DFT results

DFT (PBE) run on rhombohedral BaTiO3, uniaxial strain ε = -1.5% along [0001] finished: volume = 13.3 Å³/atom [measured: unstrained BaTiO3 (R3m): volume 12.84 Å³/atom (diffraction)]
HSE06@PBE run on anatase-type ZrO2(110) surface, t_film = 5.7 Å finished: surface electron affinity = 2.13 eV [measured: ZrO2 (phase not stated): surface electron affinity 2.5 eV]